First-principles data

Q: What does r²SCAN shifted to the HSE06 gap give for TlPuVO6 (space group C2)?
A: The refractive index at 589 nm (at 31° from c) is 1.96, the refractive index at 589 nm (along b) is 2.14 and the refractive index at 589 nm (at 37° from a) is 2.14.

Q: What does Boltzmann equation in r²SCAN+U give for Ca3VO4 (space group Pm-3m) (temperature: 300)?
A: The mean width of the phonons, as a share of their frequency, in r2SCAN+U at 300 K is 3.6 % and the share of the lattice thermal conductivity that is tunnelling between modes at 300 K by the Boltzmann equation in r2SCAN+U is 2.18 %.

Task: estimate the DFT-r2SCAN result for La3Zn4Sn4 (space group Immm).
Answer: permittivity at 633 nm (ε1) 5.1 and permittivity at 633 nm (ε2) 20

Task: estimate the r²SCAN+rVV10 result for TiMo2Te6 (space group Cm).
Answer: volume 26.0 Å³/atom

Task: estimate the DFT-r2SCAN result for amorphous In-Sn-Si-W-O (cation ratio In:Sn:Si:W = 58:31:6:5) (remark: a learned potential made the glass).
Answer: static dielectric constant 16.554

Q: What does r²SCAN+U give for Ag2NiF5 (space group Pbam)?
A: The elastic constant (C44) is 14.8 GPa, the elastic constant (C55) is 15.3 GPa and the elastic constant (C66) is 21.4 GPa.

When CH6BF4N3 (R3m) at ambient pressure is measured, the optical gap is 6.42 eV (UV transmission cut-off edge).
Task: estimate the HSE06+D3 result for CH6BF4N3 (space group R3m) (under an applied pressure of 4 GPa).
Answer: calculated smallest direct gap 7.418 eV and hole mass (harmonic mean over directions) 2.816 m_e

Task: estimate the DFT-r2SCAN result for Ca2Ni6P5 (space group I4/mmm).
Answer: superconducting temperature at other mu star (0.10) 0.35 K and superconducting temperature at other mu star (0.16) 0.00 K